At the DFT-PBEsol level, Hf2ZrTiO8 (Cmm2) (+1.2% biaxial strain in the (001) plane) shows a low-frequency dielectric constant of 81.7. According to DFT-r2SCAN, Ba2Ca2O2SeTe (#156) has a low-frequency dielectric constant of 10.5. Measurements on BaO2 (I4/mmm) find a static permittivity of 10.7 (C11, at 2 MHz). According to DFT-PBE, tetragonal BaO2 (I4/mmm) has a low-frequency dielectric constant of 18.8. According to r2SCAN and r2SCAN+rVV10, CuC3N3H4Cl (P-1) has a low-frequency dielectric constant of 4.4. According to DFT-r2SCAN, BaH2SiP4O14 (#2) has a low-frequency dielectric constant of 7.2. At the DFT-PBEsol level, Sc3In3Ga2N8 (P2/m) (-2.4% biaxial strain in the (010) plane) shows a low-frequency dielectric constant of 51.4. At the DFT-PBEsol level, GaAl5P3As3 (Pmm2) (remark: doubtful) shows a low-frequency dielectric constant of 11.6. At the DFT-r2SCAN level, CaMgNiH4 (P213) shows a low-frequency dielectric constant of 23.4. Experimentally, PbZr0.5Ti0.5O3 (tetragonal perovskite, mainly c-axis oriented, slight rhombohedral content, P4mm) has a static permittivity of 250 (film, along c, 300 K, LCR meter). At the DFT-r2SCAN level, PZT 50/50 (#99) shows a low-frequency dielectric constant of 112.0. According to DFT-r2SCAN, SrMg2TeO6 (R-3) (at 2.5 GPa) has a low-frequency dielectric constant of 11.0. At the r2SCAN+D4 level, Ca2InPN4 (Pmn21) shows a low-frequency dielectric constant of 11.0. At the r2SCAN and r2SCAN+rVV10 level, Mg2Ga2Te2S3 (#164) shows a low-frequency dielectric constant of 12.2.